First-principles data

At the PBE level, alpha-GeTe (space group R3m) shows a formation energy per atom of -0.1 eV per atom. Measurements on GeTe (R3m) find a formation enthalpy of -49.5 kJ/mol (powder, 298 K). At the PBE+D3(BJ) level, a 2D slab of beta-InSe (space group P63/mmc) (1L nanosheet) shows a cleaving energy of 0.3 J m⁻². At the MACE-MPA-0 (machine-learned potential) level, I substituting for Se (site 2 of 3) in ZrPt2Se6 (space group P-3m1) (1 in 24) (remark: doubtful: it includes the strain energy of another functional's geometry) shows a substitution energy E_sub of 0.4 eV. According to r2SCAN+D4, LiAuI4 (space group P21/m) has a total magnetic moment per atom of 0.0 μB per atom. At the r2SCAN level, Na2HgPb (space group F-43m) shows an atomic volume of 25 Å³/atom. At the SevenNet-l3i5 (machine-learned potential) level, Ca3BN3 (space group P4/mmm) (ε_biax = -3.6% in the (001) plane) shows a lowest zone-center optical phonon frequency (negative if imaginary) of 99.17 cm-1. At the PBEsol level, cristobalite-type BPO4 (ε_biax = +2% in the (100) plane) shows a m_h* (harmonic average over directions) of 3.788 m₀, an arithmetic mean of the Voigt and Reuss shear moduli of 59.37 GPa, a Hill-averaged Young's modulus of 127.8 GPa, a strain-induced change in total energy of 4.834 meV atom⁻¹ and an average in-plane stress (tensile positive) of 3.723 GPa. At the PBEsol level, KAg2PS4 (space group I-42m) shows a calculated direct band gap of 1.701 eV. At the PBE level, Ta2C (space group Pnnm) (no spin) shows an incompressibility of 262 GPa. At the DD-r2SCANH with spin-orbit coupling level, SrBi2O6 (space group P-31m) shows an energy by which the lowest direct gap exceeds the band gap with the DD-r2SCANH functional of 0.11 eV. At the PBE level, MgGeN2 (space group R3m) (ε_biax = +0.75% in the (0001) plane) shows an atomic volume of 13 Å³/atom. At the r2SCAN level, HfTi3Al2C2 (space group P3m1) shows a formation energy per atom of -0.8 eV per atom.